| Compound | Space group | Theory | Remark | Result | measured |
|---|---|---|---|---|---|
| Gd2Hf5B10C3 | Cmmm | DFT-r2SCAN | - | largest atomic magnetic moment 6.83 μB; magnetization 0.71 T; magnitude of the spin polarization at the Fermi level 19 %; min(E_non-FM) − E_FM 0.0 meV per magnetic atom | - |
| MnCoP | Pnma | DFT-r2SCAN | - | largest atomic magnetic moment 3.14 μB; magnitude of the spin polarization at the Fermi level 48 %; min(E_non-FM) − E_FM 50 meV per magnetic atom | - |
| Cu3TiTe2 | R-3m | HSE06+D3 | - | largest atomic magnetic moment 0.78 μB; magnetization 0.09 T; min(E_non-FM) − E_FM 14 meV per magnetic atom | - |
| MgNiO2 | I41/amd | r2SCAN+U | - | largest atomic magnetic moment 1.66 μB; magnetization 0.00 T; min(E_non-FM) − E_FM -86 meV per magnetic atom | - |
| LuRu2In | Fm-3m | DFT-r2SCAN | - | largest atomic magnetic moment 0.18 μB; magnetization 0.06 T; magnitude of the spin polarization at the Fermi level 15 %; min(E_non-FM) − E_FM 0.6 meV per magnetic atom | - |
| dicobalt germanide | Pnma | DFT-PBE | - | largest atomic magnetic moment 0.81 μB; magnetization 0.42 T; magnitude of the spin polarization at the Fermi level 22 %; min(E_non-FM) − E_FM 16 meV per magnetic atom | - |
| VOBr | Pmmn | r2SCAN+rVV10 | - | largest atomic magnetic moment 1.49 μB; magnetization 0.00 T; min(E_non-FM) − E_FM -14 meV per magnetic atom | - |
| Li3Ni4O8 | P-1 | r2SCAN+U | the magnetic order is undecided | largest atomic magnetic moment 0.98 μB; magnetization 0.09 T; min(E_non-FM) − E_FM -3 meV per magnetic atom | - |
| Gd2MnC4 | I222 | DFT-r2SCAN | - | largest atomic magnetic moment 6.92 μB; magnetization 1.56 T; magnitude of the spin polarization at the Fermi level 58 %; min(E_non-FM) − E_FM -71 meV per magnetic atom | - |
| GdPdAu6 | Fm-3m | DFT-r2SCAN | the magnetic order is undecided | largest atomic magnetic moment 7.05 μB; magnetization 0.58 T; magnitude of the spin polarization at the Fermi level 4 %; min(E_non-FM) − E_FM 3 meV per magnetic atom | - |
| NbCrB4 | Cmmm | DFT-r2SCAN | - | largest atomic magnetic moment 1.22 μB; magnetization 0.00 T; magnitude of the spin polarization at the Fermi level 0.0 %; min(E_non-FM) − E_FM -32 meV per magnetic atom | - |
| K3CoO4 | I-42m | r2SCAN+rVV10 | - | largest atomic magnetic moment 2.25 μB; magnetization 0.00 T; min(E_non-FM) − E_FM -2 meV per magnetic atom | - |
| lithium iron dioxide | Fd-3m | r2SCAN+U | - | largest atomic magnetic moment 4.01 μB; magnetization 1.59 T; min(E_non-FM) − E_FM 2.3 meV per magnetic atom | LiFeO2 (tetragonal, I41/amd): ordered moment 4.5 μB (for Fe, 77 K) |
| LiSr3OsO6 | R-3c | r2SCAN+rVV10 | - | largest atomic magnetic moment 1.33 μB; magnetization 0.00 T; min(E_non-FM) − E_FM -43 meV per magnetic atom | - |
| Li3Mn2Nb3O12 | R3 | DFT-r2SCAN | the magnetic order is undecided | largest atomic magnetic moment 4.00 μB; magnetization 0.11 T; min(E_non-FM) − E_FM -42 meV per magnetic atom | - |
| Eu3Al2P4 | C2/c | r2SCAN+rVV10 | - | largest atomic magnetic moment 6.80 μB; magnetization 1.17 T; magnitude of the spin polarization at the Fermi level 100 %; min(E_non-FM) − E_FM 11 meV per magnetic atom | - |
| Mn9O8Cl2 | C2/m | r2SCAN+U | - | largest atomic magnetic moment 4.25 μB; magnetization 0.24 T; min(E_non-FM) − E_FM -64 meV per magnetic atom | - |
| CaMnSi2O6 | C2 | r2SCAN+U | - | largest atomic magnetic moment 4.24 μB; magnetization 0.00 T; min(E_non-FM) − E_FM -9 meV per magnetic atom | - |
| MnFe4Co5 | P4/mmm | DFT-r2SCAN | - | largest atomic magnetic moment 3.39 μB; magnetization 2.41 T; magnitude of the spin polarization at the Fermi level 49 %; min(E_non-FM) − E_FM 112 meV per magnetic atom | - |
| LaMnGe | P4/nmm | DFT-PBE | - | largest atomic magnetic moment 3.13 μB; magnetization 0.00 T; magnitude of the spin polarization at the Fermi level 0.0 %; min(E_non-FM) − E_FM -163 meV per magnetic atom | ordered moment 3.58 μB (for Mn, 2 K, neutron powder diffraction) |
| IrOF4 | C2221 | r2SCAN+rVV10 | - | largest atomic magnetic moment 0.89 μB; magnetization 0.00 T; min(E_non-FM) − E_FM -149.8 meV per magnetic atom | - |
| layered Li2MnO3 | C2/m | PBE+U | the magnetic order is undecided | largest atomic magnetic moment 2.74 μB; magnetization 0.68 T; min(E_non-FM) − E_FM 0.0 meV per magnetic atom | ordered moment 2.296 μB (single crystal, for Mn, 10 K, single-crystal neutron diffraction) |
| Ba2Mn4GeP3 | P4/mmm | DFT-r2SCAN | - | largest atomic magnetic moment 3.67 μB; magnetization 0.00 T; magnitude of the spin polarization at the Fermi level 0.0 %; min(E_non-FM) − E_FM -363 meV per magnetic atom | - |
| Tl2NiPdF6 | P4/mmm | r2SCAN+U | - | largest atomic magnetic moment 1.73 μB; magnetization 0.00 T; min(E_non-FM) − E_FM -222 meV per magnetic atom | - |